Computed values

Re2PdZn2TeO14 in P-31c, no. 163
functional: HSE06
calculated Eg (with SOC): 3.55 eV

BiCa4Sr12As3Te10 in R3m, no. 160
functional: HSE06
calculated Eg (with SOC): 1.14 eV

Cu2CdSi0.875Ge0.125S4 in Pmn21, random alloy
functional: HSE06
calculated Eg (with SOC): 2.22 eV
calculated bowing parameter b of the energy gap: 0.23 eV

Ag0.125Cu0.875InSe2 in I-42d, no. 122, randomly mixed alloy
functional: HSE06
calculated Eg (with SOC): 0.74 eV
calculated bowing parameter b of the energy gap: 0.10 eV

HfTaSe in P4/nmm
functional: r2SCAN+rVV10
calculated Eg (with SOC): 0.00 eV

Nb3TaLi4O12 in R3, no. 146
functional: HSE06
calculated Eg (with SOC): 4.99 eV
observed: LiNb0.75Ta0.25O3 (alloy, R3c): band gap = 4.1 eV (diffuse reflectance)

Zn3Au4Mg2 in C2/m, no. 12
functional: r2SCAN
calculated Eg (with SOC): 0.00 eV

ZrHfSr2As4 in P2/m, no. 10
functional: HSE06
calculated Eg (with SOC): 0.00 eV